A substitutional Sr impurity at the Ca site (Sr_Ca) in Ca2Pd3Zn intermetallic (R-3m) (1 out of 8) was studied in DFT (PBEsol), where its substitutional energy equals 0.32 eV.
Within r2SCAN meta-GGA, ScAl2 intermetallic (P6_3/mmc) is found to have a shear modulus of 73.6 GPa, a Young's modulus of 175 GPa, a negative ratio of transverse to axial strain of 0.19, a density ρ of 3.05 g/cm^3, a bulk modulus −V(∂P/∂V) of 94.8 GPa and a universal anisotropy of 0.05. Experimentally, ScAl2 (Fd-3m) has a density of 3.017 g/cm³ (X-ray density).
Within r2SCAN+rVV10, lanthanum tin nitride (La2SnN) (Cccm) is found to have an Im ε_inter at ħω = 3 eV of 10 and an Im ε_inter at ħω = 5 eV of 6.0.
C3H6CrN2O6 (P2_1/m) was studied in HSE06 hybrid DFT, where its calculated smallest valence-to-conduction band gap at the same k-point equals 2.876 eV and its harmonic mean of the directional hole effective masses equals 5.007 m_0.
Within DFT-LDA, InSc3STe5 (Cm) (remark: doubtful: it includes the strain energy of another functional's geometry) is found to have a heat of formation of -1.04 eV atom⁻¹.
Within r2SCAN meta-GGA, Ir3Ga (I4/mmm) is found to have an average volume per atom of 14.2 Å³ per atom.
Within optB88-vdW, NaSeO4 (P-1) (remark: doubtful: it relaxed to a cell whose proportions differ from the given one's by over 8%) is found to have an average volume per atom of 14.1 Å³ per atom.
Within r2SCAN meta-GGA, platinum palladium silicide (Pt2PdSi) (C2/m) is found to have a shear modulus of 60 GPa and a Young's modulus of 163 GPa.
Within rev-vdW-DF2, magnesium tantalum oxide (MgTa2O6) (P4_2/mnm) is found to have a calculated electronic band gap of 2.95 eV. When MgTa2O6 (P42/mnm) is measured, the optical gap is 4.28 eV (at an unstated temperature, from the absorption edge in transmission, on a single crystal).
Mobile electrons in calcium magnesium zinc fluoride (CaMgZnF6) (P-31c) was studied in HSE06 with spin–orbit coupling, where its (PF/τ)_max (300 K) equals 3.0 ×10¹⁰ W/(m K² s) and its (PF/τ)_max (900 K) equals 17 ×10¹⁰ W/(m K² s).
A (100) slab of calcium tin fluoride (CaSnF6) (Fm-3m) (F termination above CaSnF4, from the bulk band edges) was studied in HSE06 hybrid DFT, where its surface ionization potential (IP) equals 11.66 eV.
Within r2SCAN meta-GGA, calcium silver zinc fluoride (Ca2AgZnF8) (P-1) is found to have a mh* at 6° from [1−10] of 4.5 m_0 and a mh* at 5° from [11−1] of 18 m_0.
Hg substituting for Tl (site 1 of 2) in AcYTl2Se4 (P2/m) (1 in 8) was studied in MVS, where its largest local magnetic moment (spin contribution) equals 0.375 μ_B.
bismuth gallium chloride (BiGaCl4) (C2/c) was studied in r2SCAN+rVV10 shifted to the HSE06 gap, where its n (λ = 589 nm, E at 8° to c) equals 2.09, its refractive index at 589 nm nearly parallel to a* equals 2.16 and its b-axis refractive index at 589 nm equals 2.24.
Within r2SCAN meta-GGA, CaBPO5(10-10) surface (P3_121) (O (out of CaO) termination above O, P, Ca (out of CaO) and O) is found to have a depth of empty surface states below the conduction band minimum of 0.51 eV and an isotropic surface stress f (tensile positive) of 2.0 N/m.
KHC4O4F2 (Pbcm) was studied in r2SCAN+rVV10, where its heat of formation equals -1.24 eV atom⁻¹.
β-CsCoO2 was studied in r2SCAN+U shifted to the HSE06 gap, where its optical absorption edge at 1 μm⁻¹ (direct transitions only) equals 3.09 eV, its calculated absorption edge offset above Eg equals 0.08 eV, its optical absorption edge at 10 μm⁻¹ (direct transitions only) equals 3.20 eV, its α_dir(589 nm) equals 0.00 per μm and its ideal solar conversion efficiency of a 0.5 micron thick PV cell without phonon-assisted absorption equals 3.6 %.
beryllium mercury zinc telluride (BeHg2Zn2Te5) (R3m) was studied in DFT (PBEsol), where its heat of formation equals -0.24 eV atom⁻¹.
barium uranium chloride (BaUCl6) (R-3) was studied in HSE06 hybrid DFT, where its calculated smallest direct gap equals 3.34 eV.
Within r2SCAN meta-GGA, GdOs2CP (Cmcm) (remark: without LO-TO splitting) is found to have a top zone-centre optical mode of 966 cm^-1.
ordered Rb1.5Na0.5MgBr4 (P-3m1) was studied in r2SCAN with spin–orbit coupling, where its magnitude of the valence-band spin splitting equals 0.00 meV, its spin-splitting coefficient αVB equals 0.00 eV Å, its conduction-band spin splitting equals 0.00 meV and its linear spin-splitting coefficient of the conduction band equals 0.00 eV Å.
Within HSE06 hybrid DFT, TaRhAgCu intermetallic (F-43m) is found to have a softest optical mode frequency at q = 0 (negative if unstable) of 119.4 cm^-1.
Within r2SCAN meta-GGA, pyrochlore Lu2Sn2O7 is found to have a mean αL (1000 K) of 10.8 ×10⁻⁶ K⁻¹ and a mean αL (1300 K) of 10.9 ×10⁻⁶ K⁻¹.
Ba2PtSn intermetallic (P2_1/m) was studied in r2SCAN meta-GGA, where its density of states at the Fermi level equals 0.095 per eV per atom.
Within r2SCAN meta-GGA, ordered LiHf0.5Ti0.5RhGe (P-4m2) is found to have an electron band mass of 0.96 m_0.
Within r2SCAN+rVV10, C9H12CuN4O6 (P-1) is found to have a heat of formation of -0.45 eV atom⁻¹.
YRh4Bi intermetallic (F-43m) was studied in r2SCAN meta-GGA, where its 6p orbital population per Bi atom (occupied states) equals 2.9 and its centre of gravity of the occupied Bi 6p states with respect to the Fermi energy equals -4.42 eV.
SnZn3TeSe3 (Pm) was studied in HSE06 hybrid DFT, where its softest optical mode frequency at q = 0 (negative if unstable) equals 45.29 cm^-1.
CIN (R3m) was studied in TASK (remark: doubtful), where its harmonic mean of the directional hole effective masses equals 2.297 m_0.
Within HSE06 hybrid DFT, a disordered solid solution of In0.25Ga0.75Se (R3m) is found to have a calculated Eg^SOC of 1.60 eV and a calculated Eg bowing factor of 0.26 eV.
Within r2SCAN meta-GGA, a single tin impurity atom in AuCu3-type YTl3 (Pm-3m) (remark: it replaces Tl) is found to have an enthalpy of solution at saturation of 0.26 eV and a solute misfit volume of -0.5 Å³ per solute atom.
Within HSE06 hybrid DFT, zirconium indium silicide (Zr6InSi) (Pm-3) is found to have a calculated electronic band gap of 0.00 eV.